compound & space group & case & functional & remark & magnetization M [Bohr magnetons per atom] & experiment \\
\hline
BiFeO4 & I41md & - & r²SCAN+U+rVV10 & - & 0.00 & - \\
D03 trimanganese silicide & - & +1% biaxial strain in the (001) plane & DFT (LDA) & - & 0.36 & - \\
Hg3VSe2F6 & C2/m & - & r²SCAN+U+rVV10 & - & 0.08 & - \\
yttrium rhodium oxide (Y$_{5}$Rh$_{2}$O$_{12}$) & C2/m, No. 12 & - & DFT (r2SCAN) & - & 0.16 & - \\
LiNbO3-type TiMnO$_{3}$ & - & at 7.5 GPa & hybrid DFT (HSE06) & - & 0.00 & - \\
monoclinic Cr$_{5}$Te$_{8}$ & - & - & r²SCAN+rVV10 & - & 1.12 & CrTe1.6 (alloy, C2/m): saturation moment per atom 0.9231 μB (saturation magnetization) \\
lead vanadium oxide (Pb$_{2}$V$_{3}$O$_{9}$) & Cc, No. 9 & - & r²SCAN+U & - & 0.00 & - \\
ScZrInGa & P4mm & - & DFT (r2SCAN) & - & 0.15 & - \\
nickelous hydroxide & P$\bar{3}$m1, No. 164 & - & r²SCAN+U+rVV10 & - & 0.00 & - \\
intermetallic Zr$_{2}$TiAl & P4/mmm, No. 123 & - & DFT (r2SCAN) & - & 0.00 & - \\
dicopper telluride & P$\bar{3}$m1, No. 164 & - & r²SCAN+D4 & - & 0.00 & - \\
intermetallic V$_{2}$Cr$_{13}$ & P$\bar{1}$, No. 2 & - & DFT (r2SCAN) & - & 0.00 & - \\
ScZr$_{2}$FeCu$_{2}$Al$_{3}$ & Amm2, No. 38 & - & DFT (r2SCAN) & - & 0.00 & - \\
Y$_{5}$C$_{3}$P & Cmcm, No. 63 & - & DFT (r2SCAN) & the magnetic order is undecided & 0.05 & - \\
ScAsS & P3m1, No. 156 & - & DFT (PBEsol) & - & 0.00 & - \\
Ti3Mn2 & I4/mmm & - & r²SCAN+rVV10 & - & 0.07 & - \\